First-principles data

PET-OMAD, quasi-harmonic to first order, at constant pressure, on a structure that the potential relaxed and DFT didn't gives CaPd (Pm-3m) a heat capacity at constant pressure at 300 K by a learned potential of 49.6 J/(mol K). PBEsol, harmonic gives CoFeO4 (Cmmm) an upper bound over lower bound of the lowest phononic bandgap from DFT-PBEsol (taken as 1 without a gap) of 1.13, a ZPE (PBEsol) of 83.2 meV/atom and a vibrational contribution to the entropy at T = 298 K from DFT-PBEsol of 78.6 J/(mol K). PBEsol, harmonic predicts that AuLiTe (F-43m) (element: Te) has an upper bound over lower bound of the lowest phononic bandgap from DFT-PBEsol (taken as 1 without a gap) of 1.23, a ZPE (PBEsol) of 26.3 meV/atom, a vibrational contribution to the entropy at T = 298 K from DFT-PBEsol of 121.8 J/(mol K), a normalized first moment of the Te partial phonon DOS (PBEsol) of 115 cm^-1, a PBEsol ⟨F⟩ of Te of 108 N/m and a one-dimensional root mean square displacement of tellurium atoms at 0 K (PBEsol) of 0.038 Å. DFT-PBEsol predicts that In3BP4 (P-43m) has a linear CTE α_avg (300 K) of 4.931 ppm/°C, an average Grüneisen parameter at 300 K of 0.723, a constant-pressure heat capacity at 300 K of 172.08 J/(mol K), a S_298.15 of 218.40 J/(mol K) and a birefringence n∥ − n⊥ relative to the optic axis of 0.000. PBEsol, quasi-harmonic to first order, at constant pressure gives AlB2-type tantalum diboride (TaB2) (P6/mmm) a constant-pressure heat capacity at 300 K calculated with PBEsol of 51.0 J/(mol K). In the lab, it shows a heat capacity of 48.12 J/(mol K) (298.15 K). a learned potential, harmonic, on a structure that the potential relaxed and DFT didn't predicts that TiReOsSb (P4/nmm) (element: Sb) has an edge ratio ν_high/ν_low of the lowest-lying vibrational band gap predicted by an ML potential (1 for a gapless spectrum) of 1.08, a zero-point vibrational energy (ZPVE) from a machine-learning interatomic potential of 32.7 meV/atom, a harmonic lattice entropy at 298 K from ML force field phonons of 126.8 J/(mol K), an average vibrational frequency of Sb from a machine-learning potential of 178 cm^-1 and a single-axis rms vibrational amplitude of antimony at 298 K with a machine learning interatomic potential of 0.055 Å. DFT-PBEsol gives K4HgP2 (R-3m) a min. optical phonon freq. at Γ (imag. as negative) of 52.20 cm^-1, a linear CTE α_avg (300 K) of 26.74 ppm/°C, a linear thermal expansion coefficient perpendicular to the c axis at 300 K of 35.28 ppm/°C, a linear expansion coefficient α∥c at 300 K of 9.653 ppm/°C, an average Grüneisen parameter at 300 K of 1.254 and a constant-pressure heat capacity at 300 K of 173.25 J/(mol K). PET-OMAD-S (machine-learned potential) gives antiperovskite Sr3NBi a linear CTE α_avg (300 K) of 17.46 ppm/°C, an average Grüneisen parameter at 300 K of 1.733, a constant-pressure heat capacity at 300 K of 121.25 J/(mol K) and a S_298.15 of 203.80 J/(mol K). DFT (LDA) predicts that fcc gold (Au) has a linear CTE α_avg (300 K) of 13.27 ppm/°C, an average Grüneisen parameter at 300 K of 3.179, a constant-pressure heat capacity at 300 K of 25.58 J/(mol K) and a S_298.15 of 46.92 J/(mol K). Experiment gives it a linear thermal expansion coefficient of 14.2 10⁻⁶/K (298 K, CRC Handbook value), a Grüneisen parameter of 2.9 (300 K, nominal value), a heat capacity of 25.5 J/(mol K) (fcc, 273 to 373 K) and a standard entropy of 47.32 J/(mol K) (298 K). PBEsol, harmonic, at constant volume predicts that ThCu2BaTe4 (C2/m) (element: Cu) has an isochoric heat capacity at T = 298 K from harmonic lattice dynamics (DFT-PBEsol) of 195.2 J/(mol K). PBEsol, quasi-harmonic to first order, at constant pressure, with the electrons' part, if any predicts that TlRh6Ca4P6 (Im-3m) has a constant-pressure heat capacity at 300 K calculated with PBEsol of 396 J/(mol K). r²SCAN, harmonic gives MgCa3Li8F16 (Pmm2) a harmonic vibrational entropy at 298 K from r2SCAN of 543 J/(mol K), an ω_min at cell-doubling q-points (r2SCAN, negative if imaginary) of 17 cm^-1, a r2SCAN maximum zone-center phonon frequency without the nonanalytic correction of 632 cm^-1, an average phonon frequency (r2SCAN) of 311 cm^-1, a DFT-r2SCAN zero point energy of 57.9 meV/atom and a r2SCAN most negative phonon frequency (0 if no imaginary modes) of 0 cm^-1.